Computed values

According to DD-r2SCANH with spin-orbit coupling, PdGeS3 in C2/m has a theoretical band gap E_g of 2.3 eV. At the DFT-HSE06 level, Cu9SbAs2S12 in I-42m shows a theoretical band gap E_g of 0.6 eV. At the HSE06+D3 level, WSe2 (tungsten diselenide) in P-6m2 shows a theoretical band gap E_g of 1.9 eV. Measurements on WSe2 (P-6m2) find an optical gap of 1.74 eV (film, 1 layer, 0 K, photoluminescence of the neutral exciton). According to DFT-HSE06, a MgCd2STe2(010) slab in Cm (film 6.6 angstroms in thickness) has a theoretical band gap E_g of 2.8 eV. According to DFT-HSE06, the lutetium cobalt germanide LuCo2Ge2 in I4/mmm has a theoretical band gap E_g of 0.0 eV. At the DFT-HSE06 level, cubic magnesium silicide (under biaxial strain of +1.5% in the (110) plane) shows a theoretical band gap E_g of 0.5 eV. In the lab, unstrained Mg2Si (Fm-3m) shows a band gap of 0.77 eV (extrapolated to 0 K). According to HSE06+D3(BJ), InSbS3 in Cmc21 (on the lattice of InSbSe3) has a theoretical band gap E_g of 1.1 eV. At the G0W0@r2SCAN level, NaSb in P21/c (on the r2SCAN+rVV10 structure) shows a theoretical band gap E_g of 1.2 eV. When it is measured, the band gap is 0.8 eV (monoclinic, approximate). According to HSEsol, Pb4Se3Te in C2/m has a theoretical band gap E_g of 0.7 eV. According to HISS, LaTaO4 in Cmc21 has a theoretical band gap E_g of 5.7 eV. At the DFT-HSE06 level, the rubidium niobium iodide Rb2NbI6 in C2/m shows a theoretical band gap E_g of 1.3 eV. According to DFT (LDA), Ru2Si in Pnma has a theoretical band gap E_g of 0.0 eV. At the r2SCAN+U level, rutile cobalt fluoride shows a theoretical band gap E_g of 3.8 eV. At the r2SCAN+D3(BJ)-ATM level, the indium gallium phosphide InGa3P4 in Pm (at 6 GPa) shows a theoretical band gap E_g of 1.6 eV. At the DFT-HSE06 level, Ag8Zn3Sc4ZrF28 in P1 shows a theoretical band gap E_g of 3.1 eV. At the DFT (LDA) level, the lanthanum cobalt germanide LaCoGe in P4/nmm shows a theoretical band gap E_g of 0.0 eV. According to DFT-HSE06, the lithium iron titanium oxide Li2FeTiO4 in Cc has a theoretical band gap E_g of 1.5 eV. According to DFT-HSE06, KTlCdSnS4 in I222 has a theoretical band gap E_g of 3.4 eV. At the DFT-HSE06 level, C14H32N6 in P-1 shows a theoretical band gap E_g of 5.2 eV. At the DFT-r2SCAN level, HfZr3 in P63/mmc shows a theoretical band gap E_g of 0.0 eV. According to DFT-HSE06, AuAsF6 in Ia-3 has a theoretical band gap E_g of 2.5 eV. At the PBEsol0 level, CdCu2GeTeSe3 in Cm shows a theoretical band gap E_g of 1.3 eV. At the DFT-HSE06 level, the strontium zinc antimonide Sr2ZnSb2 in Cmc21 shows a theoretical band gap E_g of 0.9 eV. According to rSCAN, wurtzite boron phosphide (+3% strain applied along the [11-20] axis) has a theoretical band gap E_g of 0.8 eV. In experiments on unstrained BP (zinc blende, F-43m), the band gap is 2.0 eV. At the DFT-HSE06 level, SiS2 (silicon disulfide) in I-42d shows a theoretical band gap E_g of 4.0 eV. At the DFT-HSE06 level, C11H22INO2 in P21 shows a theoretical band gap E_g of 5.7 eV. According to DFT-HSE06, Tl2Y2Te3Se in P3m1 has a theoretical band gap E_g of 1.3 eV. According to HSE06+D3(BJ), C2Br3N in P21/c (at 1.5 GPa) has a theoretical band gap E_g of 4.4 eV. At the DFT-HSE06 level, the (100) facet of hafnium tungsten silicide Hf2WSi2 in P4/mbm (film 16.5 angstroms in thickness) shows a theoretical band gap E_g of 0.0 eV. At the DFT-HSE06 level, CoSnF4 in P-1 shows a theoretical band gap E_g of 4.4 eV. At the r2SCAN+rVV10 level, the Ga-Sn-Bi compound Ga2SnBi in P21/m shows a theoretical band gap E_g of 0.0 eV. At the DD-r2SCANH level, Ba2InPO6 in Fm-3m (under biaxial strain of +1.5% in the (001) plane) shows a theoretical band gap E_g of 3.0 eV.